First-principles data

Crystal	Space group	System	Method	Remark	Result	expt.
amorphous Al41Si26Mg19Sr14 oxide	-	-	r²SCAN+rVV10	a learned potential made the glass	density 3.09 g/cm³	-
BiCoSeO6	P-31c	(10-10) surface, ending in half a plane of Bi2O4 over CoSe, from the bulk band edges	r²SCAN+U	-	surface electron affinity 4.44 eV	-
C6H6N2O	P2_1/c, #14	-	r²SCAN+rVV10	-	electron density of states mass 3.9 m_e; effective density of conduction states at 300 K 1.9e+20 per cm³; distance to the next conduction band 0.00 eV; hole mass 7.2 m_e; hole density of states mass 7.1 m_e; effective density of valence states at 300 K 4.8e+20 per cm³	-
AsOF	P2_1, #4	-	r²SCAN and r²SCAN+rVV10	-	largest Pockels coefficient 1.53 pm/V; largest n3r 7.52 pm/V; largest n3r over the permittivity along the field 1.52 pm/V	-
Zn4Ag	Immm, #71	-	r²SCAN	-	plasma frequency 8.64 eV; rms Fermi velocity 13.1 ×10⁵ m/s; resistivity times mean free path 9.03 ×10⁻¹⁶ Ω m²; lowest plasma frequency 7.52 eV; highest plasma frequency 9.35 eV; resistivity times mean free path along best axis 7.94 ×10⁻¹⁶ Ω m²	-
Ag4CdSi2S7	Cc	electrons	r²SCAN + SOC	-	highest power factor over relaxation time (300 K) 2.0 ×10¹⁰ W/(m K² s); highest power factor over relaxation time (600 K) 5.4 ×10¹⁰ W/(m K² s); highest power factor over relaxation time (900 K) 9.3 ×10¹⁰ W/(m K² s)	-
Mn5MgSe6	C2/m, #12	-	r²SCAN	-	rms displacement along one axis at 0 K (Mg) 0.062 Å; rms displacement along one axis at 0 K (Mn) 0.053 Å; rms displacement along one axis at 0 K (Se) 0.043 Å	-
I-42d MgGeAs2(110) on I-42d MgGeP2(110)	-	-	r²SCAN+rVV10	-	work of separation 1.72 J/m²; shortest distance across 2.32 Å; interface dipole -0.04 eV	-
MoTa5N6	Imm2, #44	-	HSE06	doubtful: it includes the strain energy of another functional's geometry	formation energy -1.14 eV/atom	-
HfSeS	P3m1, #156	at a temperature of 600 K	r²SCAN+rVV10	-	frequency below which heat is carried in 100 nm grains (50%) 64 cm-1; frequency below which heat is carried in 100 nm grains (90%) 114 cm-1	-
monoclinic TaS3	P21/m	-	vdW-DF3-opt2	-	volume 18.5 Å³/atom	volume 18.55 Å³/atom (293 K, diffraction)
W4Mo5Cr	P4/mmm	-	r²SCAN	-	states at Fermi level with spin-orbit coupling 0.50 per eV per atom	-
(111) CdAg2GeTeSe3 surface	Cm, #8	outermost layer Se, subsurface Ge, Se and Ag and, on the other side, outermost layer Ag, subsurface Se and Cd	r²SCAN+rVV10	-	mean surface energy 0.41 J/m²; mean tensile surface stress averaged over directions 0.5 N/m	-
zinc tellurite (ZnTeO3)	P2_1/c, #14	-	r²SCAN	-	distance to the next valence band 0.00 eV	-
AlYTe2	Pm, #6	-	HSE06	-	electronic permittivity 21.8; refractive index 4.67; birefringence 2.114; reflectance below the gap 0.419; electronic polarisability 22.1 Å³ per formula unit	-
Zr2PdS4	Cm, #8	-	r²SCAN shifted to the HSE06 gap	-	refractive index at long wavelengths 3.33; electronic permittivity 11.1; refractive index at 589 nm 3.82; birefringence at long wavelengths 0.143; birefringence at 589 nm 0.303; onset of direct absorption at 1 per μm 1.32 eV	-
VMoPt2	P4/mmm	-	r²SCAN	-	volume 14.7 Å³/atom	-
GaAs(111)B (F-43m)/GaP(111)A (F-43m) junction, lattice match 4	-	-	r²SCAN+rVV10 with HSE06 band edges	not checked against measurements	valence offset (film less substrate) 0.62 eV	-
BiNi2Ho5	I4/mcm, #140	-	r²SCAN	-	mean energy of a set of vacancies 0.97 eV	-
W2AgErO8	C2/m, #12	-	r²SCAN	-	mean electron effective mass 2.70 m_e	-
TlGd(SeO4)2	P-3m1	-	HSE06	-	calculated least direct gap 5.90 eV; calculated band gap with spin-orbit coupling 5.47 eV	-
ZrHfSiO6	I4mm, #107	keeping the HfZrTiO6 lattice	r²SCAN+rVV10	doubtful	hole mass (harmonic mean over directions) 1.050 m_e	-
P63/mmc MoTe2(0001) on P21/m V2O5(001)	-	-	r²SCAN+rVV10	-	work of separation 0.347 J/m²; shortest distance across 3.20 Å; interface dipole -2.46 eV	-
Li2MgZnN2	R3m	+3% shear strain between [11-20] and [1-100]	PBEsol	-	lowest optical phonon at the zone centre (negative if imaginary) 195.4 cm⁻¹; mean electronic relative permittivity 5.948; long-wavelength refractive index (mean over directions) 2.439	-
Nb5Se4(110) (I4/m)/Ag2SiO3(001) (P2_12_12_1) junction	-	-	r²SCAN+rVV10	this method failed a lab check: work of separation	work of separation 1.51 J/m²	-
orthorhombic W3Fe2O12	-	element: O	r²SCAN+U	-	energy of a vacancy of O in a face 4.03 eV	-
MnBaP2O7	P2_1/c, #14	at a temperature of 300 K	r²SCAN+U	-	lattice thermal conductivity within one 100 nm grain (a) 1.3 W/(m K); lattice thermal conductivity within one 100 nm grain (b) 1.4 W/(m K); lattice thermal conductivity within one 100 nm grain (c) 0.88 W/(m K)	-
In2Ti4C	I4_1/amd, #141	-	r²SCAN	-	mean Bader basin volume (Ti) 11.9 Å³; mean Bader basin volume (In) 26.4 Å³; mean Bader basin volume (C) 14.0 Å³	-
Al3InRh4	P4/mmm, #123	-	TASK	-	density of states within about 0.2 eV of the Fermi level 0.306 states/eV per atom	-
(010) HgAg2SiS4 surface	Pmn2_1, #31	outermost layer Ag2S2, subsurface SiS, from the bulk band edges	r²SCAN	-	surface ionization energy 5.53 eV	-
V2Er2O7	Fd-3m, #227	-	r²SCAN+U shifted to the HSE06 gap	-	direct absorption at 589 nm 0.00 per μm; efficiency of an ideal solar cell 0.5 μm thick by direct absorption 6.6 %	-
MgPb3Sn2Te6	C2/m	-	r²SCAN	-	formation energy -0.49 eV/atom	-